Ba6 Cd1 Cu5 Ge4 Li5 S24 Si2 (P1) | HSE06 hybrid DFT | calculated band gap 2.79 eV
Cs2 Hg1 Te2 (I4/mmm) | r2SCAN+rVV10 | m_e* 0.43 mₑ
Au1 Ba1 Ga2 Ge1 (I4mm) | r2SCAN meta-GGA | real dielectric function ε_1(633 nm) 2.8 | imaginary relative permittivity (2nk) at 633 nm 26
rhodium(111) [Fm3̄m]/boron suboxide (0001) [R3̄m] | r2SCAN+rVV10 | shortest nearest-neighbour distance across the interface 2.07 Å | interface dipole Δ -0.238 eV
barium hydride bromide (001) [P4/nmm] with a lead telluride (100) [Fm3̄m] overlayer, fit 2 | r2SCAN+rVV10 with HSE06 band edges | valence band offset (PbTe relative to BaHBr) 1.73 eV | conduction band offset (PbTe relative to BaHBr) -1.96 eV
K(H2S)(SH) (Cmc21) | r2SCAN+rVV10 shifted to the HSE06 gap | n(0) 1.83 | high-frequency dielectric constant 3.34 | index of refraction at 589 nm 1.88 | birefringence in the long-wavelength limit 0.103 | Δn at 589 nm 0.119 | constringence 24
Al2 Mn1 Rh1 (I4/mmm) | r2SCAN meta-GGA | shear modulus of elasticity 70 GPa | Young's modulus 181 GPa
R-3m KLaO2(10-14) on I-4 Cu2ZnSnS4(001) | r2SCAN+rVV10 | interfacial work of separation 1.08 J m⁻² | shortest nearest-neighbour distance across the interface 1.94 Å
Ge1 La2 Pd3 Sn4 (P4̄m2) | r2SCAN meta-GGA | reflectance (λ = 450 nm) 50 % | reflectance (λ = 550 nm) 52 % | reflectance (λ = 633 nm) 56 % | reflectance (λ = 650 nm) 57 %
Fm-3m ThO2(110) on R-3m CdCN2(11-20) | r2SCAN+rVV10 | interfacial work of separation 1.02 J m⁻² | shortest nearest-neighbour distance across the interface 2.20 Å | interface dipole Δ -1.18 eV
Zr2P (Pnma) | r2SCAN meta-GGA | ε″ (interband, 0.5 eV) 49 | ε″ (interband, 0.75 eV) 42 | ε″ (interband, 1 eV) 37 | ε″ (interband, 1.25 eV) 29 | ε″ (interband, 1.5 eV) 26 | ε″ (interband, 2 eV) 20
Ge1 Pt1 Si1 (P2₁/c) | r2SCAN meta-GGA | Fermi-level DOS including spin-orbit effects 0.37 per eV per atom
Ag2ZnIn2 (C2/c) | r2SCAN meta-GGA | electronic DOS at the Fermi energy 0.30 per eV per atom
NiTa2S2O4 (Cm) | r2SCAN+rVV10 | net spin moment 0.22 μB/atom
Ni1 P2 Ru1 Sc1 (I4̄m2) | r2SCAN meta-GGA | magnetization 0.032 T | spin polarization P at the Fermi energy 7 %
F8 K3 Th1 (Pm3̄m) | r2SCAN meta-GGA | magnetic moment at the F site 0.13 μB
Ca2LaZn2 (Cmcm) | r2SCAN meta-GGA | Ca 3d contribution to N(E_F) in states per eV per Ca atom 0.58 | La 5d contribution to N(E_F) in states per eV per La atom 0.82 | La 4f contribution to N(E_F) in states per eV per La atom 0.13 | Zn 3d contribution to N(E_F) in states per eV per Zn atom 0.007
Ge1 N1 Ti6 (R3̄m) | r2SCAN meta-GGA | second-order elastic constant C11 256 GPa | second-order elastic constant C12 107 GPa | second-order elastic constant C13 91.3 GPa | second-order elastic constant C33 242 GPa | second-order elastic constant C44 67.8 GPa | second-order elastic constant C14 20.1 GPa
beta-WB (Cmcm) | HISS | cell volume per atom 10.2 Å³/atom [measured: WB (I41/amd): volume = 10.27 Å³/atom (diffraction)]
Co1 Pd2 Ti3 (P4/mmm) | r2SCAN meta-GGA | 3d orbital population per Ti atom (occupied states) 2.9 | mean energy of the filled titanium 3d states measured from the Fermi level -2.13 eV | 3d orbital population per Co atom (occupied states) 7.8 | mean energy of the filled cobalt 3d states measured from the Fermi level -2.83 eV | 4d orbital population per Pd atom (occupied states) 9.2 | mean energy of the filled palladium 4d states measured from the Fermi level -3.96 eV
ordered AuIn₀.₅Ga₀.₅Te₂ (Pccm), (132) slab | r2SCAN meta-GGA | surface energy σ 0.30 J m⁻²
Mn2 P2 Pd1 V1 (Pmc2₁) | r2SCAN meta-GGA (remark: the magnetic order is undecided) | maximum atomic magnetic moment μ_max 3.74 μB | magnetization 0.00 T | magnitude of the spin polarisation P at the Fermi energy 0.00 % | ferromagnetic stabilization energy relative to the lowest competing magnetic order -129 meV per magnetic atom
MgCd3Zn2Se6 (Cm), -1% biaxial strain in the (001) plane | r2SCAN meta-GGA | m_e* 0.13 mₑ
pharmacolite (CaHAsO₄·2H₂O), free carriers (electrons) | HSE06+SOC | Seebeck coefficient α for a doping density of 1e+18/cm³ at 600 K -498 μV/K | Seebeck coefficient α for a doping density of 1e+19/cm³ at 600 K -302 μV/K | Seebeck coefficient α for a doping density of 1e+20/cm³ at 600 K -127 μV/K
R-3c LaAlO3(11-20) on Ia-3 Y2O3(110) | r2SCAN+rVV10 | interfacial work of separation 1.54 J m⁻² | shortest nearest-neighbour distance across the interface 2.19 Å | interface dipole Δ 1.88 eV
Hf2 N4 V1 Zr1 (P3m1) | HSE06 hybrid DFT | calculated band gap 0.00 eV
magnesium germanide (110) [Fm3̄m] with a copper(I) chloride (110) [F4̄3m] overlayer | r2SCAN+rVV10 with HSE06 band edges | valence band offset (CuCl relative to Mg₂Ge) -1.67 eV | conduction band offset (CuCl relative to Mg₂Ge) 0.27 eV
Au1 Ga1 Zr1 (P6̄m2) | r2SCAN meta-GGA | bulk modulus 139 GPa
Al1 Co6 Ti1 (P4/mmm) | r2SCAN meta-GGA | Ti 3d contribution to N(E_F) in states per eV per Ti atom 0.26 | Co 3d contribution to N(E_F) in states per eV per Co atom 0.49 | Al 3p contribution to N(E_F) in states per eV per Al atom 0.24
Al1 Na2 Nb1 O5 (Ima2) | HSE06 hybrid DFT | calculated minimum direct band gap 4.06 eV
Pd4 Zn5 Zr1 (P4/mmm) | r2SCAN meta-GGA | Zr 4d contribution to N(E_F) in states per eV per Zr atom 1.25 | Pd 4d contribution to N(E_F) in states per eV per Pd atom 0.19 | Zn 3d contribution to N(E_F) in states per eV per Zn atom 0.010
ordered K₀.₅Na₀.₅GaTi₂O₆ (P1̄) | r2SCAN+rVV10 | decomposition energy ΔE_d (compound minus competing phases) 44 meV per atom